formula & method & unit cell volume [Å³] \\
\hline
CuS (P63/mmc, Z = 6, 295 K, diffraction) & experiment & 203.5 \\
CoBW (Pnma, Z = 4, diffraction) & experiment & 122.4 \\
TiGeRu2 (Fm-3m, 16 atoms per cell, polycrystal, 300 K, powder X-ray diffraction) & experiment & 219.7 \\
NaNdTiO4 (P4/nmm, 14 atoms per cell) & experiment & 181.2 \\
TbHSO5 (P21/c, Z = 8, 100 K, diffraction) & experiment & 712.7 \\
CeP (B1, Fm-3m, 8 atoms per cell) & experiment & 208.2 \\
Cr2MoO6 (P42/mnm, Z = 2, 4 K, neutron powder diffraction) & experiment & 185.4 \\
MnTiO3 (ilmenite, R-3, hexagonal axes, 30 atoms per cell) & experiment & 326.7 \\
Co(AsO3)2 (P-31m, 9 atoms per cell, neutron powder diffraction) & experiment & 88.86 \\
BaNi2(PO4)2 (R-3, hexagonal axes, Z = 3, 4.2 K) & experiment & 465.2 \\
V2Hg2O7 (Pnma, Z = 4, diffraction) & experiment & 559.9 \\
GdBO3 (P63/mmc, Z = 2, diffraction) & experiment & 126 \\